WP2O7 (Pa-3, no. 205) was studied in r2SCAN+U (remark: has imaginary modes; without LO-TO splitting), where its top optical phonon equals 1308 cm⁻¹.
C7H12Cl6N6O6 (C2, no. 5) (at 3 gigapascals) was studied in r2SCAN+D3(BJ) (remark: without LO-TO splitting), where its top optical phonon equals 3748 cm⁻¹.
Experiment gives CClN (Pmmn) at ambient pressure a highest zone-centre phonon of 2210 cm⁻¹ (polycrystal, 78 K, Raman). CClN (I4mm, no. 107) (at 4 gigapascals) was studied in rVV10 (remark: without LO-TO splitting), where its top optical phonon equals 2186 cm⁻¹.
Within DFT-r2SCAN, Be2TlF5 (C2/c, no. 15) (remark: has imaginary modes; without LO-TO splitting) is found to have a top optical phonon of 1017 cm⁻¹.
Within DFT-r2SCAN, Co5As (Cmmm, no. 65) (remark: doubtful; without LO-TO splitting) is found to have a top optical phonon of 272 cm⁻¹.
Within r2SCAN+rVV10, Ag3AsSe4 (P-43m, no. 215) (remark: has imaginary modes; without LO-TO splitting) is found to have a top optical phonon of 239 cm⁻¹.
Within DFT-PBEsol, Lu2MgGeO6 (R3, no. 146) ((0001) in-plane biaxial strain of +2.4%, no out-of-plane cell relaxation) (remark: without LO-TO splitting) is found to have a top optical phonon of 612 cm⁻¹.
Within DFT-r2SCAN, Mg2Sr3O5 (Immm, no. 71) (remark: without LO-TO splitting) is found to have a top optical phonon of 585 cm⁻¹.
Within DFT-r2SCAN, KY(NH2)4 (C2/c) (remark: has imaginary modes; without LO-TO splitting) is found to have a top optical phonon of 3504 cm⁻¹.
Within AM05, Pb3SiO6 (R-3, no. 148) (remark: without LO-TO splitting) is found to have a top optical phonon of 643 cm⁻¹.
RbClO3 (R3m, no. 160) was studied in r2SCAN+D4 (remark: without LO-TO splitting), where its top optical phonon equals 946 cm⁻¹.
Within DFT-r2SCAN, Sc3C2 (P-3m1) (at 10 GPa) (remark: without LO-TO splitting) is found to have a top optical phonon of 593 cm⁻¹.